Computed values

r²SCAN gives AcGaF6 (R-3m) an energy above hull (E_hull) of 1 meV per atom, an atomisation energy per atom of 5.19 eV per atom, a ρ of 6.67 g cm⁻³ and a formation energy per atom including spin-orbit coupling of -3.735 eV per atom. r²SCAN predicts that YGa6Al (P4/mmm, #123) (remark: metallic, and in good metals electrons carry most of the heat) has a Pugh's ductility index (B/G) of 3.22, a speed of longitudinal sound waves of 4.00 km/s, a S-wave velocity VS of 1.87 km/s, an average speed of sound of 2.11 km/s, a Debye temperature of 238 K and a minimal lattice thermal conductivity (k_min) of 0.62 W/(m·K). r²SCAN+rVV10 gives a Ge(100) (Fd-3m)/SrN2O6(100) (Pa-3) junction an interfacial work of separation of 0.52 J m⁻², a shortest film–substrate distance of 2.19 Å and an interface dipole of 0.01 eV. r²SCAN+rVV10 with HSE06 band edges gives Ia-3 Dy2O3(110) on Pca21 ZrO2(110) (remark: 4f levels left out) a band offset VBM(Dy2O3) − VBM(ZrO2) of -0.17 eV and a band offset CBM(Dy2O3) − CBM(ZrO2) of -0.18 eV. r²SCAN+rVV10 gives monolayer PdS2 on NbN(100) (remark: the sheet didn't stay whole) an interfacial spacing of 2.51 Å and a WF of the contact of 3.13 eV. HSE06 gives BaMnO3 (P6_3mc, #186) a V/N of 13.6 A^3/atom. Experiment gives BaMnO3 (P63/mmc) a volume of 13.54 Å³/atom (diffraction). HSE06 predicts that tsumoite (BiTe) has a calculated bandgap of 0.00 eV. PBEsol+D3 predicts that a two-dimensional (2D) nanosheet of AsSeCl (C2/m, #12) (2 layers) has an energy of cleavage of 0.39 J m⁻². r²SCAN gives Mg5Ta3N8 (R-3m, #166) a hyperbolic bandwidth of 0.11 eV and an interband ε2 averaged over 800–2500 nm of 0.78. r²SCAN+rVV10 gives Nb3Se4S2 (P3m1, #156) a PDOS(EF) of niobium 4d orbitals per eV per atom of Nb of 0.83, a PDOS(EF) of selenium 4p orbitals per eV per atom of Se of 0.077 and a PDOS(EF) of sulfur 3p orbitals per eV per atom of S of 0.17. r²SCAN gives La2PtAu3Ge4 (P-4m2, #115) a zz component of the La electric-field-gradient tensor in its principal axis system of 2.31 ×10²¹ V/m², a La-site field-gradient asymmetry parameter of 0.69, a magnitude of e²qQ/h at the La site of 11.5 MHz and a highest ν_NQR(La) of 2.34 MHz. r²SCAN+rVV10 gives KMgHgCl5 (C2/c, #15) an energy above hull (E_hull) of 49 meV per atom, an atomisation energy per atom of 2.96 eV per atom, a ρ of 3.45 g cm⁻³ and a formation energy per atom including spin-orbit coupling of -1.699 eV per atom. HSE06 gives the (001) face of Y2CrO6 (C2/c, #15) (outermost layer YO, subsurface O, from the bulk band edges) a CBM depth below vacuum of 3.73 eV. r²SCAN+rVV10 with HSE06 band edges predicts that Te vacancy in BiGaTe (Cm) (site 2a at 0.78 0 0.21) has a luminescence band width at 300 K for capture of a hole by the defect with charge -1 of 0.22 eV. HSE06 predicts that Sr2ZnO3 (Imm2, #44) has a calculated bandgap of 2.79 eV. r²SCAN gives Na3PuV2S6 (C2/m) a saturation magnetisation μ_0M_s of 0.45 T. r²SCAN+rVV10 predicts that CuCd2BSe4 (I-4, #82) has a magnetic moment of 0.00 μ_B/atom. r²SCAN predicts that Cs2BaHgSiTe5 (Pnma) has an E_f of -0.94 eV per atom. r²SCAN+rVV10 gives C24H24B2O6 (P-1, #2) an effective hole mass parallel to b of 1.8 m₀. r²SCAN gives VCo5 (Cmmm, #65) (remark: doubtful) a lowest optical phonon frequency at Γ (imaginary shown as negative) of 175.4 cm-1. PBEsol gives Cs2Y2MgZnSe6 (Amm2, #38) a static relative permittivity of 11.7. r²SCAN+rVV10 with HSE06 band edges gives an O-for-P substitution in Sr2CaP2 (Ibam, #72) an unpaired-electron count n_unp at a net charge of +1 of 0.00, an unpaired-electron count n_unp at a net charge of 0 of 1 and an unpaired-electron count n_unp at a net charge of -1 of 0.00. r²SCAN+D3(BJ)-ATM gives Na2LiInBr6 (R3, #146) a V/N of 28.7 A^3/atom. r²SCAN gives La3WO6(BO3) (P6_3, #173) (at 600 K) a frequency ω at which the normalized cumulative κL reaches 50% of 51 cm-1 and a frequency ω at which the normalized cumulative κL reaches 90% of 428 cm-1.